Ag2MnSnTe4 [I-42m] | r²SCAN+rVV10 | maximum magnetic moment on an individual atom: 4.35 μ_B | magnetisation μ_0M: 0.00 T | E(lowest non-FM order) − E(FM): -15 meV per magnetic atom
C₁₄H₁₃N₃ [P1̄] | r²SCAN+rVV10 | avg. Bader charge (C): 0.20 e | avg. Bader charge (H): 0.08 e | avg. Bader charge (N): -1.31 e
GaSnMoO6 [P42nm] | r²SCAN+U | Ga RMS displacement per axis at 0 K: 0.036 angstrom | Sn RMS displacement per axis at 0 K: 0.030 angstrom | Mo RMS displacement per axis at 0 K: 0.030 angstrom | O RMS displacement per axis at 0 K: 0.052 angstrom
SrZr₄(PO₄)₆ [R3̄] | r2SCAN | position of the strongest Raman peak: 1036 cm^-1 | percentage contribution of the strongest mode to the total integrated Raman intensity: 12 | scattering efficiency of the most intense Raman band: 39 ×10⁻⁹ per cm per sr | combined scattering efficiency of all Raman-active modes: 340 ×10⁻⁹ per cm per sr | average electronic contribution to the dielectric constant: 2.87
LaScNi2As2 [P-3m1] | r2SCAN | 400–700 nm absorption cross section per volume of a sphere in water in the small-particle limit: 15 μm²/μm³ | 700–1350 nm absorption cross section per volume of a sphere in water in the small-particle limit: 5.4 μm²/μm³
V₂MoO₈ [C2/m] | r2SCAN | elastic tensor component C46: -0.1 GPa
(102̄)-oriented BiScS₃ surface [P2₁/m], outermost layer S (out of ScS), subsurface BiS, Sc (out of ScS) and S | r²SCAN+rVV10 | Δz of surface S (positive away from the slab center): 0.25 angstrom
LaZn₂Ga [P6₃/mmc] | r2SCAN | bare Drude plasma energy: 3.57 eV | lowest bare plasma energy over all polarisations: 3.45 eV | lowest volume plasmon energy E_p: 12.72 eV | negative of the ratio of the real to the imaginary part of the permittivity at 633 nm: 0.36 | solar-weighted absorptance of an optically thick sample: 38 % | VLT (10 nm film): 20 %
half-Heusler YPtSb | HSEsol | volume: 23.0 A^3/atom [observed: volume 23.05 Å³/atom (diffraction)]
ordered Mg₀.₄Cd₀.₆Te [R3̄m] | PBEsol | volume: 26.6 A^3/atom
HfSe₂ [R3̄m], for T = 300 K | r²SCAN+rVV10 | cubic force at classical thermal amplitudes (% of harmonic): 18 | percentage of the inverse lifetime of heat-carrying phonons due to four-phonon collisions: 7 | percentage contribution of tunneling to thermal conductivity: 1
Sr₃SnS₄ [Pm3̄m] | PET-MAD-S 1.6 (machine-learned potential) | modulus of rigidity (Hill average): 32.63 GPa | Hill Young's modulus E_H: 81.28 GPa | elastic tensor component C11: 120.9 GPa | elastic tensor component C12: 19.34 GPa | elastic tensor component C44: 24.09 GPa | Poisson's ratio ν_H in the Hill approximation: 0.245
w-BAs, +1% equibiaxial strain in (101̄0) | HSE06 | theoretical band-gap energy: 1.68 eV [observed: unstrained BAs (zincblende, F-43m): band gap 1.82 eV]
CsYSe₃O₈ [P1̄] | r2SCAN | electron DOS mass m_de: 3.0 m_e | effective density of states for electrons at T = 300 K: 1.3e+20 cm^-3 | energy offset of the second conduction band from the first: 0.07 eV | hole effective mass m_h*: 4.7 m_e | effective hole mass for density of states calculations: 4.6 m_e | valence-band effective DOS at 300 K: 2.5e+20 cm^-3
Sr2Au17 [R-3m] | r2SCAN | avg. Bader charge (Sr): 1.52 e | avg. Bader charge (Au): -0.18 e
Sr₂YScSe₄ [P2/m] | r²SCAN+rVV10 | elastic tensor component C11: 115 GPa | elastic tensor component C12: 31.2 GPa | elastic tensor component C13: 46.3 GPa | elastic tensor component C22: 115 GPa | elastic tensor component C23: 46.9 GPa | elastic tensor component C33: 107 GPa